chalcopyrite BeSiAs2 in I-42d was studied in PBEsol+D3(BJ), where its volume equals 18.3 Å³ per atom. Within r2SCAN+rVV10, In2Ga2GeSiAs4 in Imm2 is found to have a volume of 24.3 Å³ per atom. Within MACE-MPA-0 (machine-learned potential), inverse perovskite Ba3PbO in Pm-3m is found to have a volume of 33.9 Å³ per atom. Measurements on it find a volume of 32.54 Å³/atom (diffraction). A random alloy of Pb0.745Ca0.255S in Fm-3m was studied in r2SCAN+rVV10, where its volume equals 25.5 Å³ per atom.